Simulation summary

C₃₀H₂₈O₄S₄ [P1̄]
functional: r2SCAN with spin–orbit coupling
spin splitting of the valence band: 0.00 meV
linear spin-splitting coefficient for holes: 0.00 eV Å
conduction-band spin splitting: 0.00 meV
spin-splitting parameter α of the conduction band: 0.00 eV Å

alpha-Li₂O
functional: B3LYP
mean atomic volume: 8.0 Å3/atom
measured: volume = 8.18 Å³/atom (diffraction)

Mn2Ga2Ge [C2/m]
functional: r2SCAN
B_0: 71 GPa

Ca₂Ag₂SiO₅ [C2], spin polarization neglected
functional: r2SCAN
crystallographic density D_x: 4.34 g/cm^3
energy of cohesion: 5.22 eV per atom

SmPtAs [P6₃/mmc]
functional: r2SCAN
DOS at the Fermi level: 0.26 per eV per atom

1L-MoSSe (Se side down) supported on TiS₂
functional: r2SCAN+rVV10
work per unit area to rigidly separate the interface: 0.293 J/m²
monolayer–substrate separation: 3.369 Å
WF of the contact: 5.948 eV
VL shift on addition of the two-dimensional layer: 0.188 eV

K₃MnCl₇ [P4/mbm]
functional: HSE06
highest Mn on-site moment magnitude within atom-centered spheres: 3.15 μ_B

BaPdAuAl₂ [P4/nmm]
functional: r2SCAN
Im ε_inter at ħω = 3 eV: 5.3
Im ε_inter at ħω = 5 eV: 6.0